- Fe3Ir8 (C2/m): MACE-MPA-0 (machine-learned potential) shear modulus (Hill average) 174.9 GPa, Young's modulus (Hill average) 442.8 GPa, Poisson's ratio (Hill average) 0.266, longitudinal speed of sound in a polycrystal 5.436 km/s, transverse speed of sound in a polycrystal 3.071 km/s, elastic Debye temperature 423.1 K
- C2H9N4O4As (Cc): SevenNet-0+D3(BJ) (machine-learned potential) shear modulus (Hill average) 5.73 GPa, Young's modulus (Hill average) 15.23 GPa, Poisson's ratio (Hill average) 0.329
- ordered Hg0.2Zn0.8S0.8Se0.2 (Imm2): PET-OMat-S (machine-learned potential) shear modulus (Hill average) 27.75 GPa, Young's modulus (Hill average) 72.36 GPa, Poisson's ratio (Hill average) 0.304, longitudinal speed of sound in a polycrystal 4.424 km/s, transverse speed of sound in a polycrystal 2.349 km/s, elastic Debye temperature 278.5 K
- SrIrZn (P-6m2): PET-OMat-S (machine-learned potential) shear modulus (Hill average) 24.24 GPa, Young's modulus (Hill average) 64.66 GPa, elastic constant C11 124.6 GPa, elastic constant C12 85.34 GPa, elastic constant C13 33.81 GPa, elastic constant C33 74.65 GPa
- NaLi3Te2 (P-4m2): LDA shear modulus (Hill average) 15.07 GPa, Young's modulus (Hill average) 38.29 GPa, elastic constant C11 49.80 GPa, elastic constant C12 15.10 GPa, elastic constant C13 18.34 GPa
- ordered Sc3Au2Al0.5In0.5 (I4/mmm): PET-OMat-S (machine-learned potential) shear modulus (Hill average) 32.61 GPa, Young's modulus (Hill average) 87.05 GPa, elastic constant C11 147.4 GPa, elastic constant C12 41.96 GPa, elastic constant C13 76.83 GPa, elastic constant C33 105.0 GPa
- ZrSi5C6 (P-4m2): PET-MAD-S 1.6 (machine-learned potential) (remark: doubtful: the cell is unstable against strain in DFT) shear modulus (Hill average) 108.8 GPa, Young's modulus (Hill average) 275.3 GPa, elastic constant C11 434.6 GPa, elastic constant C12 18.17 GPa, elastic constant C13 128.3 GPa, elastic constant C33 339.6 GPa
- β-Mg2Si: PET-OMat-S (machine-learned potential) shear modulus (Hill average) 45.83 GPa, Young's modulus (Hill average) 110.0 GPa, elastic constant C11 126.9 GPa, elastic constant C12 28.30 GPa, elastic constant C44 43.64 GPa, Poisson's ratio (Hill average) 0.200; vs experiment: shear modulus = 47.6 GPa (single crystal, isotropic average of measured single-crystal elastic constants), Young's modulus = 120 GPa (antifluorite), C11 = 121 GPa, C12 = 22 GPa, C44 = 46 GPa, Poisson's ratio = 0.18
- HgGa2SnAs4 (I-42m): PET-MAD-S 1.6 (machine-learned potential) shear modulus (Hill average) 30.51 GPa, Young's modulus (Hill average) 78.08 GPa, elastic constant C11 84.69 GPa, elastic constant C12 45.04 GPa, elastic constant C13 46.14 GPa, elastic constant C33 86.97 GPa
- Hf2Ta3NbW2Si4 (Pm): PET-OMAD-S (machine-learned potential) shear modulus (Hill average) 87.97 GPa, Young's modulus (Hill average) 227.8 GPa, highest zone-centre vibration of the computed cell 396.5 cm⁻¹, energy of mixing from HfTa2WSi2 and HfNb2WSi2 in the Fmm2 structure -0.022 meV/atom, Poisson's ratio (Hill average) 0.295, longitudinal speed of sound in a polycrystal 4.863 km/s
- CsMg3ZnSbAs2 (Pmm2): PET-OMat-S (machine-learned potential) shear modulus (Hill average) 12.96 GPa, Young's modulus (Hill average) 33.07 GPa, Poisson's ratio (Hill average) 0.276, longitudinal speed of sound in a polycrystal 3.259 km/s, transverse speed of sound in a polycrystal 1.814 km/s, elastic Debye temperature 196.7 K
- Zn2SeTe (P4/mmm): PET-OMat-S (machine-learned potential) shear modulus (Hill average) 30.00 GPa, Young's modulus (Hill average) 77.98 GPa, elastic constant C11 100.2 GPa, elastic constant C12 50.64 GPa, elastic constant C13 41.60 GPa, elastic constant C33 116.7 GPa
- CoCuAuNi2 (Pmn21), superlattice, 2/2 stacking: EAM (force field) shear modulus (Hill average) 42.33 GPa, Young's modulus (Hill average) 114.3 GPa, Poisson's ratio (Hill average) 0.351, longitudinal speed of sound in a polycrystal 3.963 km/s, transverse speed of sound in a polycrystal 1.901 km/s, elastic Debye temperature 275.0 K
- HgGaSbSe (R3m): SG4 shear modulus (Hill average) 22.36 GPa, Young's modulus (Hill average) 58.45 GPa, elastic constant C11 81.98 GPa, elastic constant C12 33.04 GPa, elastic constant C13 31.78 GPa, elastic constant C33 99.46 GPa
- Na5PO4Te (P4/nmm): BEEF-vdW shear modulus (Hill average) 19.47 GPa, Young's modulus (Hill average) 49.69 GPa, elastic constant C11 56.91 GPa, elastic constant C12 31.81 GPa, elastic constant C13 27.39 GPa
- TiIrCoCu (F-43m): MACE-MPA-0 (machine-learned potential) shear modulus (Hill average) 44.62 GPa, Young's modulus (Hill average) 124.6 GPa, elastic constant C11 215.1 GPa, elastic constant C12 192.5 GPa, elastic constant C44 101.0 GPa, Poisson's ratio (Hill average) 0.396
- Ti4Fe2IrRh (P4/mmm), superlattice, 1/1 stacking: MACE-MPA-0 (machine-learned potential) shear modulus (Hill average) 71.15 GPa, Young's modulus (Hill average) 188.0 GPa, Poisson's ratio (Hill average) 0.321, longitudinal speed of sound in a polycrystal 5.551 km/s, transverse speed of sound in a polycrystal 2.848 km/s, elastic Debye temperature 392.6 K
- Ir3Co5 (Pmm2): MACE-MPA-0 (machine-learned potential) shear modulus (Hill average) 126.6 GPa, Young's modulus (Hill average) 324.7 GPa, Poisson's ratio (Hill average) 0.283, longitudinal speed of sound in a polycrystal 5.344 km/s, transverse speed of sound in a polycrystal 2.942 km/s, elastic Debye temperature 422.2 K
- La4In2O (I4/mmm): MACE-MPA-0 (machine-learned potential) shear modulus (Hill average) 20.88 GPa, Young's modulus (Hill average) 55.18 GPa, elastic constant C11 86.82 GPa, elastic constant C12 36.70 GPa, elastic constant C13 35.06 GPa, elastic constant C33 77.91 GPa
- ordered Hf0.5Zr0.5O2 (Pmn21): r2SCAN shear modulus (Hill average) 104.1 GPa, Young's modulus (Hill average) 274.0 GPa, Poisson's ratio (Hill average) 0.317, longitudinal speed of sound in a polycrystal 6.461 km/s, transverse speed of sound in a polycrystal 3.348 km/s
- Ta8Ag3Au (P1): PET-OMat-S (machine-learned potential) shear modulus (Hill average) 48.92 GPa, Young's modulus (Hill average) 132.4 GPa, highest zone-centre vibration of the computed cell 171.8 cm⁻¹, energy of mixing from Ta2Au and Ta2Ag in the C2/m structure -2.101 meV/atom, Poisson's ratio (Hill average) 0.354, longitudinal speed of sound in a polycrystal 3.797 km/s
- ordered Ba0.5Sr0.5NiSi (P4mm): MACE-MPA-0 (machine-learned potential) shear modulus (Hill average) 14.78 GPa, Young's modulus (Hill average) 36.70 GPa, elastic constant C11 93.65 GPa, elastic constant C12 -0.73 GPa, elastic constant C13 17.28 GPa, elastic constant C33 17.06 GPa
- MoMg6 (Fm-3m): EAM (force field) shear modulus (Hill average) 24.05 GPa, Young's modulus (Hill average) 62.52 GPa, elastic constant C11 70.18 GPa, elastic constant C12 43.07 GPa, elastic constant C44 35.29 GPa, Poisson's ratio (Hill average) 0.300
- Ta4Nb3VW4Mo4 (Amm2): PET-MAD-S 1.6 (machine-learned potential) shear modulus (Hill average) 65.49 GPa, Young's modulus (Hill average) 174.4 GPa, highest zone-centre vibration of the computed cell 226.5 cm⁻¹, energy of mixing from TaNbWMo and TaVWMo in the Cmmm structure 9.036 meV/atom, Poisson's ratio (Hill average) 0.332, longitudinal speed of sound in a polycrystal 4.372 km/s
- VCo4Al5 (P4/mmm): SevenNet-0 (machine-learned potential) shear modulus (Hill average) 61.70 GPa, Young's modulus (Hill average) 165.6 GPa, elastic constant C11 224.8 GPa, elastic constant C12 150.1 GPa, elastic constant C13 152.7 GPa, elastic constant C33 216.3 GPa
- Ag2ScInS4 (P2221), superlattice, 2/2 stacking: PET-MAD-S 1.6 (machine-learned potential) shear modulus (Hill average) 9.06 GPa, Young's modulus (Hill average) 25.74 GPa, Poisson's ratio (Hill average) 0.421, longitudinal speed of sound in a polycrystal 3.934 km/s, transverse speed of sound in a polycrystal 1.453 km/s, elastic Debye temperature 169.4 K
- stannite BeCu2SnS4: PET-OMAD-S (machine-learned potential) shear modulus (Hill average) 33.66 GPa, Young's modulus (Hill average) 88.64 GPa, elastic constant C11 108.0 GPa, elastic constant C12 68.93 GPa, elastic constant C13 65.84 GPa, elastic constant C33 107.9 GPa
- Ti5Ga (Cmmm): MACE-MPA-0 (machine-learned potential) shear modulus (Hill average) 31.57 GPa, Young's modulus (Hill average) 86.66 GPa, Poisson's ratio (Hill average) 0.372, longitudinal speed of sound in a polycrystal 5.504 km/s, transverse speed of sound in a polycrystal 2.482 km/s, elastic Debye temperature 326.1 K
- HfGeO4 (I-4m2): PBEsol shear modulus (Hill average) 60.46 GPa, Young's modulus (Hill average) 163.7 GPa, elastic constant C11 327.8 GPa, elastic constant C12 102.2 GPa, elastic constant C13 140.5 GPa
- Al4SnSiS2 (I-4): PET-OMat-S (machine-learned potential) shear modulus (Hill average) 29.66 GPa, Young's modulus (Hill average) 75.55 GPa, elastic constant C11 81.03 GPa, elastic constant C12 46.00 GPa, elastic constant C13 40.33 GPa, elastic constant C33 85.46 GPa
- In3Al2N2P3 (R3m): PET-OMAD-S (machine-learned potential) shear modulus (Hill average) 37.58 GPa, Young's modulus (Hill average) 98.85 GPa, elastic constant C11 145.6 GPa, elastic constant C12 61.77 GPa, elastic constant C13 52.06 GPa, elastic constant C33 181.5 GPa
- PtPdSb4 (P4/mmm): PET-OMat-S (machine-learned potential) shear modulus (Hill average) 15.68 GPa, Young's modulus (Hill average) 44.71 GPa, elastic constant C11 123.2 GPa, elastic constant C12 99.42 GPa, elastic constant C13 80.52 GPa, elastic constant C33 139.0 GPa